DFT results

GeSiSe3 (space group C2/m) by r²SCAN+rVV10 => ΔEf -0.3 eV atom⁻¹
Y8Ge3AsTe3 (space group R-3m) by r²SCAN+rVV10 => ΔEf -1.3 eV atom⁻¹
BiPSe3 (space group P21/m) by SCAN+rVV10 => ΔEf 0.0 eV atom⁻¹
MnNi4 (space group I4/m) by DFT-r2SCAN => ΔEf -0.1 eV atom⁻¹
Zr5AsP4 (space group Immm) by DFT-r2SCAN => ΔEf -1.5 eV atom⁻¹
ScIr2Ga4 (space group R-3m) by DFT (LDA) (remark: doubtful: it includes the strain energy of another functional's geometry) => ΔEf -0.6 eV atom⁻¹
KSn3As3 (space group Pnma) by r²SCAN+rVV10 => ΔEf -0.3 eV atom⁻¹
C18H20N2S2 (space group P-1) by r²SCAN+rVV10 => ΔEf 0.0 eV atom⁻¹
La8RhIr3Au3 (space group R-3m) by DFT-r2SCAN => ΔEf -0.8 eV atom⁻¹
BaAl2SiSn (space group P3m1) by DFT-r2SCAN => ΔEf -0.3 eV atom⁻¹
PtAs2 (space group R-3m) by r²SCAN+rVV10 => ΔEf -0.3 eV atom⁻¹ [experimental value: PtAs2 (Pa-3): formation enthalpy -0.607 eV per atom (at 298 K, from decomposition pressures by torsion effusion)]
PbFe2O(BO3)2 (space group R32) by r²SCAN+U => ΔEf -2.0 eV atom⁻¹
RbCdYF6 (space group P312) by PET-MAD-S 1.6 (machine-learned potential) => ΔEf -3.4 eV atom⁻¹
V2S9 (space group C2/c) by r²SCAN+rVV10 => ΔEf -0.6 eV atom⁻¹
HfPdPtAl (space group F-43m) by DFT-r2SCAN => ΔEf -1.0 eV atom⁻¹
Ca4PdZn (space group P4/mmm) by DFT-r2SCAN => ΔEf -0.3 eV atom⁻¹